DFT results

We ran DFT-r2SCAN on a (100) slab of tetragonal In3Sc2 (P4/m) (film thickness 17.7 Å) and found that its surface energy per unit area is 1.06 J/m^2.

We ran r²SCAN+rVV10 on C18H24N10O12Zn (P-1) and found that its volume is 8.9 Å³/atom.

When Cd2TeSe (I-42d) is calculated with r²SCAN+rVV10 (remark: without LO-TO splitting), the highest-frequency Γ mode without LO–TO splitting is 184 cm-1.

We ran DFT-r2SCAN on Ca2Pd6Bi (C2/m) and found that its (ρλ)_max (worst transport axis) is 21.3 ×10⁻¹⁶ Ω m².

When tetragonal Ag4ScLa3 (P4/mmm) is calculated with DFT-r2SCAN, the modulus of rigidity (G) is 18.5 GPa, the E is 50.4 GPa, the Poisson ratio is 0.36, the ρ_calc is 7.26 g/cm³, the incompressibility K is 58.8 GPa and the universal anisotropy is 1.1.

When rhombohedral GaIr3Gd2 (R-3m) is calculated with DFT-PBEsol, the lattice constant a is 5.517 Å, the c-axis lattice parameter is 12.03 Å, the ρ_calc is 15.09 g/cm³, the mean nearest-neighbour (NN) spacing is 2.694 Å and the mean separation ⟨d⟩ between gadolinium and its 16 closest neighbors is 3.154 Å.

When triclinic Ba3Mo2O18P4 (P-1) is calculated with r²SCAN+U shifted to the HSE06 gap, the direct absorption edge (α = 1 μm⁻¹) is 3.06 eV, the computed optical absorption onset relative to E_g is 0.25 eV, the direct absorption edge (α = 10 μm⁻¹) is 4.37 eV, the direct-transition absorption coefficient α(589 nm) is 0.00 per μm and the ideal solar cell efficiency η (thickness L = 0.5 μm, direct absorption) is 2.2 %.

When the point defect O_P in monoclinic Be2Si2AsP3 (C2) (Wyckoff 2b, (x, y, z) = (0, 0.23, 0.5)) is calculated with r²SCAN with HSE06 band edges, the trap level E_t − E_v (0/+1) is 1.12 eV, the donor ionization energy (0/+1) is 0.56 eV, the acceptor ionization energy (−1/0) is 1.37 eV and the trap depth E_c − E_t (−1/0) is 0.31 eV.

When monoclinic C12H13NO3 (P21) is calculated with r²SCAN+rVV10, the energy above the convex hull is 186 meV/atom, the atomization energy per atom is 4.94 eV per atom and the ρ_calc is 1.42 g/cm³.

When tetragonal Ir8Ge (I4/mmm) is calculated with DFT-PBEsol, the ρ_calc is 21.03 g/cm³, the mean nearest-neighbour (NN) spacing is 2.674 Å, the lattice constant a is 8.113 Å, the c-axis lattice parameter is 3.864 Å and the average distance from the Ir site to its 12 nearest neighbors is 2.712 Å.

When Ba2CaCu3O6 (P4/mmm) is calculated with DFT-r2SCAN, the ΔE_f is -1.89 eV per atom.

When orthorhombic FeHfAs (Pnma) is calculated with DFT-r2SCAN, the volume is 15.5 Å³/atom.

When the rhombohedral CaPtF6(01-12)/rhombohedral AlF3(10-11) heterointerface is calculated with r²SCAN+rVV10 with HSE06 band edges, the VBO (CaPtF6 relative to AlF3) is 2.82 eV and the CBO (CaPtF6 relative to AlF3) is -3.28 eV.

We ran r²SCAN+U on monoclinic NpU2Ba3O9 (C2/m) and found that its m_h* (∥ b) is 2.5 m₀, its effective mass of holes at an angle of 16° to [10−1] is 4.6 m₀ and its effective mass of holes at an angle of 3° to [101] is 47 m₀.

When the point defect Cl_O in trigonal ZnMg2O3 (P-3m1) (2d position, fractional coordinates 1/3, 2/3, 0.83) is calculated with DFT-HSE06, the trap level E_t − E_v (0/+1) is 4.94 eV and the donor ionization energy (0/+1) is 0.03 eV.

We ran DFT-r2SCAN on ZrRhPdPt (Pmmm) and found that its EFG V_zz (Zr) is -1.25 ×10²¹ V/m², its (V_xx − V_yy)/V_zz at the Zr site is 0.96, its Zr quadrupolar coupling constant C_Q (absolute value) is 5.31 MHz, its highest Zr NQR frequency is 1.41 MHz, its EFG V_zz (Rh) is -5.12 ×10²¹ V/m² and its (V_xx − V_yy)/V_zz at the Rh site is 0.12.

When Pt2In3 (P-3m1) is calculated with DFT-r2SCAN, the dν/dP of the highest-wavenumber mode is 3.2 cm-1/GPa, the −∂ln ν/∂ln V for the topmost phonon mode is 2.33, the lowest mode Grüneisen parameter γ_i, excluding modes below 50 cm-1 is 1.8 and the B is 128 GPa.

We ran DFT-r2SCAN on Sr2ZnSnO5 (Cmc21) and found that its zinc 3d occupation number per atom is 9.9, its occupied Zn 3d band centre relative to the VBM is -4.61 eV, its tin 5s occupation number per atom is 0.7, its occupied Sn 5s band centre relative to the VBM is -6.31 eV, its tin 5p occupation number per atom is 0.9 and its occupied Sn 5p band centre relative to the VBM is -3.69 eV.

When monoclinic RhRuSi2 (Cm) is calculated with DFT-r2SCAN, the volume is 12.8 Å³/atom.

When orthorhombic Al4NAs3 (Pmm2) is calculated with DFT-HSE06, the computed band gap is 0.00 eV.

When BiCrSe3 (P21/m) is calculated with r²SCAN+rVV10, the occupied Se 4p band centre relative to the VBM is -3.10 eV.

When tetragonal SnIrBa (P4/nmm) is calculated with r²SCAN+rVV10, the ΔE_f is -0.51 eV per atom.

We ran DFT-r2SCAN on TiNb3N4 (Pm-3m) and found that its imaginary part of the interband dielectric function at 3 eV is 2.0 and its imaginary part of the interband dielectric function at 5 eV is 5.4.

We ran DFT-r2SCAN on BiVO4 (P21/m) and found that its ΔE_f is -2.10 eV per atom.

When a (100) slab of delta-yttrium disilicate (Pnma) (top layer 2 O, then Si, from the bulk band edges) is calculated with DFT-r2SCAN, the surface electron affinity (EA) is 2.38 eV.

When rhombohedral Pt2Ba3 (R-3) is calculated with DFT-r2SCAN, the modulus of rigidity (G) is 12 GPa and the E is 33 GPa.

When orthorhombic SnGaCu6 (Pmm2) is calculated with DFT-r2SCAN, the intraband plasma frequency is 7.73 eV, the r.m.s. Fermi speed is 10.3 ×10⁵ m/s, the product of electrical resistivity ρ and carrier mean free path λ is 8.75 ×10⁻¹⁶ Ω m², the ω_p,min is 7.35 eV, the maximum plasma frequency is 8.29 eV and the resistivity × MFP along the best axis is 7.90 ×10⁻¹⁶ Ω m².

We ran r²SCAN+U on a (010) slab of orthorhombic WAlO4 (Cmmm) (top layer O, then AlWO2) and found that its surface energy per unit area is 1.01 J/m^2.

We ran SevenNet-l3i5 (machine-learned potential) on tetragonal In3AgAs2Se2 (P-4m2) and found that its shear modulus (VRH average) is 17.30 GPa, its aggregate Young's modulus Y (VRH) is 46.36 GPa, its c11 is 77.55 GPa, its c12 is 28.73 GPa, its c13 is 39.65 GPa and its c33 is 62.25 GPa.

When monoclinic Ba3Si4P6 (P21/m) is calculated with DFT-r2SCAN, the volume is 24.4 Å³/atom. Experimentally, it has a volume of 23.99 Å³/atom (diffraction).

When the point defect B_i in amorphous Zr18.18Al18.18O63.64 is calculated with DFT-HSE06 (remark: this method missed its lab check; a learned potential made the glass; only 3 of 6 sites gave a value), the spread (1σ) across sites of the vertical defect level above E_v for charge +2 to +3 is 0.30 eV.

When the (112) surface of BiPS4 (Ibca) (ending in S over S, half a plane of S and 2 S, from the bulk band edges) is calculated with r²SCAN+rVV10, the surface ionization potential is 6.48 eV.